Simulation summary

Q: What does r2SCAN+U+rVV10 give for InCrSnCl6 (P312)?
A: The energy above the convex hull is 87 meV per atom, the mass density is 3.20 g/cc and the formation energy per atom including spin-orbit coupling is -1.158 eV/atom.

In experiments on LaAlO3 (Pm-3m), the volume is 11.11 Å³/atom (diffraction).
Q: What does r²SCAN give for LaAlO3 (lanthanum aluminate) (C2/c)?
A: The V/N is 14.4 Å³ per atom.

Q: What does r²SCAN give for LaPd3Si (lanthanum palladium silicide) (Imma)?
A: The DOS at the Fermi level is 0.50 per eV per atom.

Q: What does r2SCAN+U give for Rb2LiFeF6 (rubidium lithium iron fluoride) (Fm-3m) (remark: without LO-TO splitting)?
A: The highest optical phonon frequency at Γ is 500 cm^-1.

Q: What does LDA (VWN) give for MnPd2In (Fm-3m) (+3% biaxial strain in the (001) plane, other dimensions held)?
A: The magnetic moment per atom is 1.06 μB/atom.

Q: What does HSE06 give for Au2Cu2SnIn intermetallic (I4mm)?
A: The lowest zone-centre optic mode frequency (negative when imaginary) is 54.68 cm^-1.

Task: estimate the r²SCAN result for CsLaSiO4 (P21/m).
Answer: magnitude of the La quadrupole coupling constant 55.5 MHz, highest ν_NQR(La) 10.8 MHz, main component Vzz of the EFG tensor at Si -1.74 ×10²¹ V/m² and asymmetry parameter of the electric field gradient at Si 0.17

Task: estimate the r²SCAN result for As migration by the interstitial mechanism in HfO2 (P21/c) (monoclinic, charge -1).
Answer: Em in the (1 0 0) plane 1.73 eV and migration barrier ΔEm in all three dimensions (upper limit) 2.64 eV

Measurements on unstrained CoSi (B20 cubic, P213) find a highest zone-centre phonon of 423.4 cm⁻¹ (single crystal, 40 K, inelastic neutron scattering).
Task: estimate the GFN1-xTB (tight binding) result for B20 CoSi (P213) (+1.5% uniaxial strain along [111]) (remark: without LO-TO splitting).
Answer: highest optical phonon frequency at Γ 410 cm^-1

Task: estimate the r2SCAN+U+rVV10 shifted to the HSE06 gap result for SrMn3Br8 (strontium manganese bromide) (R-3m).
Answer: refractive index for 589 nm light polarised normal to the c axis 1.94 and refractive index nc at 589 nm 1.90

Q: What does r2SCAN+rVV10 give for ordered PtTe1.5Se0.5 (C2/m)?
A: The main component Vzz of the EFG tensor at Se is -4.77 ×10²¹ V/m² and the asymmetry parameter of the electric field gradient at Se is 0.01.

Q: What does r2SCAN with HSE06 band edges give for an oxygen vacancy defect (VO) in Li5NbO5 (lithium niobium oxide) (C2/m) (4i site at (0.16, 0, 0.82), under the growth conditions most favorable for the defect) (remark: further charges may be stable)?
A: The defect formation enthalpy with the Fermi energy at midgap is -1.79 eV.